DFT results

Within evGW0@r²SCAN, AlInSTe₂ [Cm, monoclinic] is found to have a calculated band gap of 1.3 eV.

Within HSE06 hybrid DFT, CdOSrTe [Cmc2₁, orthorhombic] is found to have a calculated band gap of 2.1 eV.

Within HSE06 hybrid DFT, LiBa4Sb3O12 [Im-3m] is found to have a calculated band gap of 3.5 eV.

Experiment gives N2Zn3 (Ia-3) a band gap of 0.99 eV (film, optical gaps extrapolated to remove the Moss-Burstein shift). anti-bixbyite N₂Zn₃ was studied in DD-RSH-CAM with spin-orbit coupling, where its calculated band gap equals 0.8 eV.

Within MS1, Br₂Ca [R3̄m, rhombohedral] is found to have a calculated band gap of 5.2 eV.

Within r2SCAN meta-GGA, AgPaS₄Sc [Imma, orthorhombic] is found to have a calculated band gap of 0.2 eV.

In₃₂S₃₂Sn₇Te [P1, triclinic] was studied in HSEsol, where its calculated band gap equals 0.7 eV.

Within HSE06 hybrid DFT, ordered GdAgSe₀.₅S₁.₅ [Cm, monoclinic] is found to have a calculated band gap of 2.0 eV.